Computed values

HSE06 run on ordered Ta0.25Nb0.75Fe2 (space group R3m), spin-unpolarized (remark: doubtful: the cells may differ in a second way, such as a distortion that only some of them made, so their differences needn't come from the stated change) finished: volume = 12 Å³/atom
r²SCAN+rVV10 run on BiMg2O6P (space group Cmcm) finished: volume = 12 Å³/atom; vs lab value: BiMg2O6P (Pnma): volume 12.25 Å³/atom (diffraction)
r²SCAN+D3(BJ) run on C8H6Se2 (space group P21/c) finished: volume = 12 Å³/atom
r²SCAN run on P2Rb5Sb2 (space group C2/m) finished: volume = 38 Å³/atom
r²SCAN+rVV10 run on thallium lead cerium sulfide Tl2PbCeS4 (space group P2/m) finished: volume = 27 Å³/atom
r²SCAN run on Pd-Al compound PdAl3 (space group P21/m) finished: volume = 16 Å³/atom
r²SCAN run on titanium nickel palladium telluride TiNiPd6Te (space group I4/mmm) finished: volume = 16 Å³/atom
r²SCAN run on Se2TeZr2 (space group C2/c) finished: volume = 25 Å³/atom
RPBE run on ε-tellurium(IV) iodide (remark: it relaxed far from the starting structure) finished: volume = 70 Å³/atom
r²SCAN+rVV10 run on Ga2TeSeS (space group Cc) finished: volume = 26 Å³/atom
r²SCAN run on Ba-Ni-Ag compound Ba6NiAg (space group P-31c) finished: volume = 52 Å³/atom
PET-OMat-S (machine-learned potential) run on ordered W0.5Mo0.5P0.5As1.5 (space group Cm) finished: volume = 17 Å³/atom
HSE06 run on BaO2PdSeSr (space group I4/mmm) finished: volume = 20 Å³/atom
PET-OMat-S (machine-learned potential) run on Mn-Co-Al compound MnCo2Al4 (space group P4/mmm) (remark: not the ground state) finished: volume = 13 Å³/atom
GGA-PBEsol run on ordered Ga0.25In0.75As0.5P0.25Sb0.25 (space group Cm) finished: volume = 28 Å³/atom
r²SCAN+U+rVV10 run on As4F25Fe2H3O2 (space group P21/m) finished: volume = 13 Å³/atom